MoPd3Cu2 [P4/mmm, no. 123]
functional: r²SCAN
bulk modulus: 196 GPa

LiHf4B6 [P-6m2, no. 187]
functional: r²SCAN
bulk modulus: 129 GPa

Au2In3 [P-3m1, no. 164]
functional: MACE-MPA-0 (machine-learned potential)
bulk modulus: 45 GPa

Sc2Ni2GeSi [P-6m2, no. 187]
functional: r²SCAN
bulk modulus: 128 GPa

Ti4CNS2 [P-3m1, no. 164]
functional: r²SCAN
bulk modulus: 190 GPa

CaAsH [P21/m, no. 11]
functional: PBEsol0+SOC
bulk modulus: 44 GPa

WRh2Zn [P4/mmm, no. 123]
functional: r²SCAN
bulk modulus: 241 GPa

La6Ir2O [P21/c, no. 14]
functional: r²SCAN
bulk modulus: 53 GPa

YInS3 [R-3, no. 148]
functional: r²SCAN
bulk modulus: 79 GPa

BaLaCuCoO5 [P4mm]
functional: r²SCAN+U
bulk modulus: 129 GPa

CsCeS2 [R-3m, no. 166]
functional: r²SCAN+rVV10
bulk modulus: 42 GPa

CaNiGeSi2 [I4mm, no. 107]
functional: HISS
bulk modulus: 101 GPa

Cu2CdIn2Se5 [Cm, no. 8]
functional: r²SCAN+rVV10
bulk modulus: 62 GPa

C14H4N4F6 [P-1, no. 2]
functional: r²SCAN+rVV10
bulk modulus: 14 GPa

Ho2Si4CN6 [P21/c]
functional: r²SCAN
bulk modulus: 182 GPa
expt.: bulk modulus 162 GPa (nitridocarbidosilicate, powder, high-pressure experiment)

Ni5Ga2Si [I4/mmm, no. 139]
functional: r²SCAN
bulk modulus: 201 GPa

Ni7AlAs2 [I4/mmm, no. 139]
functional: r²SCAN
bulk modulus: 181 GPa

Sb2SSeTe [P21/m]
functional: rVV10
bulk modulus: 28 GPa

CuPt2S4 [Fd-3m]
functional: r²SCAN
bulk modulus: 111 GPa

MnFeB2 [I41md, no. 109]
functional: PBEsol
bulk modulus: 293 GPa

LuPdGe [P-62m, no. 189]
functional: r²SCAN
bulk modulus: 123 GPa

Cu2PtAl3 [Cmmm, no. 65]
functional: PBEsol
bulk modulus: 151 GPa

C8H9NO2S [P-1, no. 2]
functional: r²SCAN+rVV10
bulk modulus: 18 GPa

Ba2NiRuGa6 [R-3m, no. 166]
functional: r²SCAN
bulk modulus: 76 GPa